DFT results

HSE06@PBE run on ordered GaSe₀.₅S₀.₅ (space group R3m), two-dimensional structure, number of layers: 1 finished: theoretical VBM–CBM gap = 3.12 eV
HSE12s run on RhZn₂Ga(0001) (space group P6₃/mmc), film thickness 7.9 Å finished: theoretical VBM–CBM gap = 0.00 eV
evGW0@r2SCAN run on NaIO3 (space group Pmn21) finished: theoretical VBM–CBM gap = 3.82 eV
r2SCAN+D3(BJ) run on Cd₅HgS₃TeSe₂ (space group Cm), (001)-plane biaxial strain: -2.4% finished: theoretical VBM–CBM gap = 0.53 eV
an optimally tuned hybrid with spin-orbit coupling run on YScN₂ (space group R-3m) finished: theoretical VBM–CBM gap = 0.73 eV
PBEsol+D3(BJ) run on Si2Se3O (space group C2) finished: theoretical VBM–CBM gap = 2.54 eV
r2SCAN run on Cu₂AuSiSe₄ (space group I-42m) finished: theoretical VBM–CBM gap = 0.00 eV
HSE06 run on Zr₃SiO₈ (space group I-42m) finished: theoretical VBM–CBM gap = 5.66 eV
HSE06 run on CuGa₃P₂Se₂ (space group P-4m2), in the CuAl₃P₂Se₂ lattice finished: theoretical VBM–CBM gap = 1.59 eV
vdW-DF-cx run on ilmenite-type MnNiO3 (space group R-3) finished: theoretical VBM–CBM gap = 0.72 eV [expt.: MnNiO3 (rhombohedral, R-3): band gap 2.2 eV (nanostructure, UV-visible absorption)]
LDA run on In₃BN₄ (space group P-6m2) finished: theoretical VBM–CBM gap = 0.00 eV
HSE06 run on Ba₂InAlO₅ (space group P-6m2) finished: theoretical VBM–CBM gap = 3.76 eV
PBEsol run on PbSi5Ge6 (space group P3m1), at 1.5 GPa finished: theoretical VBM–CBM gap = 0.00 eV
HSE06 run on PrCuO2 (space group R-3m) (remark: 4f levels left out) finished: theoretical VBM–CBM gap = 3.75 eV
HSE06 run on In₃Te (space group Imma) finished: theoretical VBM–CBM gap = 0.00 eV
r2SCAN run on PtAg2, (10-11) film, about 11 Å thick ({511} on the underlying cubic axes), with Au for the outermost Ag finished: theoretical VBM–CBM gap = 0.00 eV
r2SCAN run on ZrSiS4 (space group I41/amd) finished: theoretical VBM–CBM gap = 1.86 eV
HSE06 run on TiPdSi₂ (space group Pmn2₁) finished: theoretical VBM–CBM gap = 0.00 eV
r2SCAN run on Ba₂Au₃Zn₄Sn (space group P-4m2) finished: theoretical VBM–CBM gap = 0.00 eV
HSE06 run on Ca7TaSi4O17F (space group Pc) finished: theoretical VBM–CBM gap = 6.32 eV
HSE06 run on Pb₂CdUO₆ (space group P2₁/c) finished: theoretical VBM–CBM gap = 3.25 eV
HSE06 run on TaPt₃ (space group I4/mmm) finished: theoretical VBM–CBM gap = 0.00 eV
r2SCAN run on ordered Hf₀.₂₅Zr₀.₇₅O₂ (space group P-1) finished: theoretical VBM–CBM gap = 4.23 eV
HSE06 run on GdAcV2O8 (space group I-4m2) finished: theoretical VBM–CBM gap = 4.47 eV
HSE06 run on K₄Ce₃ScS₈ (space group R-3m) finished: theoretical VBM–CBM gap = 2.70 eV
PBEsol run on CsV₂S₂O (space group P4/mmm) finished: theoretical VBM–CBM gap = 0.00 eV
r2SCAN+rVV10 run on Sr₂SnI₆ (space group C2/m) finished: theoretical VBM–CBM gap = 2.60 eV
r2SCAN run on K₂Ag₂Au (space group Immm) finished: theoretical VBM–CBM gap = 0.00 eV
HSE06 run on Na₄AgPd₃O₈ (space group C2/m) finished: theoretical VBM–CBM gap = 2.02 eV
HSE06 run on scandium sesquiselenide (space group R-3c) finished: theoretical VBM–CBM gap = 1.99 eV [expt.: Sc2Se3 (Fddd): band gap 2.13 eV]
r2SCAN+U+rVV10 run on KCaVCl6 (space group P-31c) finished: theoretical VBM–CBM gap = 1.55 eV
r2SCAN+rVV10 run on Na4CP2O7·2H2O (space group P-4) finished: theoretical VBM–CBM gap = 2.53 eV